Within r2SCAN, Co6BGa2 in P-62m (spins ferromagnetic) (remark: doubtful) is found to have a volume of 10.9 Å³ per atom. rhombohedral LaCuAuAg in R3m was studied in r2SCAN+SOC, where its volume equals 21.7 Å³ per atom. Within r2SCAN, Be2C3 in Pnnm is found to have a volume of 8.2 Å³ per atom. Zn3Cr4PaO12 in Im-3 was studied in r2SCAN+U, where its volume equals 10.0 Å³ per atom. Within r2SCAN, orthorhombic Y₂Ag₂Si₃ in Cmcm is found to have a volume of 19.2 Å³ per atom. Within r2SCAN+rVV10, C17H16O3 in Pc is found to have a volume of 8.8 Å³ per atom. Within r2SCAN+rVV10, monoclinic RbTlS₅ in Cm is found to have a volume of 27.1 Å³ per atom. Within r2SCAN, orthorhombic NaPrZn₇Al in Pmm2 is found to have a volume of 18.8 Å³ per atom. CsCN3O6 in P21/c was studied in r2SCAN, where its volume equals 14.6 Å³ per atom. In the lab, CsCN3O6 (P21/c) shows a volume of 14.37 Å³/atom (163 K, diffraction). MoZnAl2 in I4/mmm was studied in BEEF-vdW, where its volume equals 15.0 Å³ per atom. rock-salt PbSe in Fm-3m (pressurized to 6 GPa) was studied in HSE06, where its volume equals 26.7 Å³ per atom. Experimentally, PbSe (Fm-3m) at ambient pressure has a volume of 28.45 Å³/atom (120 K, diffraction). monoclinic AcNp₂O₈ in Cm was studied in r2SCAN+U, where its volume equals 16.0 Å³ per atom. Within PBEsol, orthorhombic Zr₂AuGa in Pmmm is found to have a volume of 18.6 Å³ per atom. cubic CaAl₂La in Fm-3m was studied in OFR2, where its volume equals 25.9 Å³ per atom. orthorhombic CH₆N₂O₃ in Pbcn was studied in r2SCAN+rVV10, where its volume equals 8.1 Å³ per atom. Experimentally, it has a volume of 8.70 Å³/atom (diffraction). Within r2SCAN, Ho3Fe4Ge4 in Immm is found to have a volume of 17.4 Å³ per atom. Within OFR2, tetragonal ordered Nb₀.₈₇₅Ta₀.₁₂₅ in I4/mmm is found to have a volume of 17.7 Å³ per atom. Within MACE-MPA-0 (machine-learned potential), cubic NiZnAs in F-43m is found to have a volume of 15.5 Å³ per atom. Within r2SCAN, orthorhombic ordered Sc₀.₂₅Ga₀.₅Al₀.₂₅N in Pmm2 (ε_[100] = +3%, uniaxial) is found to have a volume of 12.0 Å³ per atom. Within LDA, ScRhAu2 in P4/mmm (+3% uniaxial strain along [110]) is found to have a volume of 15.9 Å³ per atom. Within r2SCAN+rVV10, tetragonal C₄H₁₂BrN in P4/nmm is found to have a volume of 8.5 Å³ per atom. Measurements on it find a volume of 8.89 Å³/atom (150 K, diffraction). Within r2SCAN, Sr2AgO2I in R-3m is found to have a volume of 25.0 Å³ per atom. orthorhombic ordered Sn₀.₅Ge₀.₂₅Si₀.₂₅ in Pmm2 (pressurized to 1 GPa) was studied in mBEEF, where its volume equals 27.3 Å³ per atom. Within r2SCAN+U, Ti4Ge(PO4)6 in R3 is found to have a volume of 13.1 Å³ per atom. BeZn3Se4 in Pm (+0.8% biaxial strain in the (010) plane) was studied in SevenNet-l3i5 (machine-learned potential), where its volume equals 22.3 Å³ per atom. Within PBEsol, InAl2BAs4 in Amm2 is found to have a volume of 21.6 Å³ per atom. Within r2SCAN+rVV10, orthorhombic Cu₇As in Pmmn is found to have a volume of 12.5 Å³ per atom. Within r2SCAN, LaMg3Rh8 in R3m is found to have a volume of 16.7 Å³ per atom. Within r2SCAN+rVV10, monoclinic SrCuAlTe₃ in P2₁/m is found to have a volume of 27.4 Å³ per atom. Within r2SCAN, monoclinic Sr₄RuPd in C2/c is found to have a volume of 33.1 Å³ per atom. ZnTaNbO6 in P1 was studied in HSE06, where its volume equals 13.2 Å³ per atom. Within r2SCAN, cubic Y₄Rh₇P₆ in Im-3m is found to have a volume of 16.0 Å³ per atom.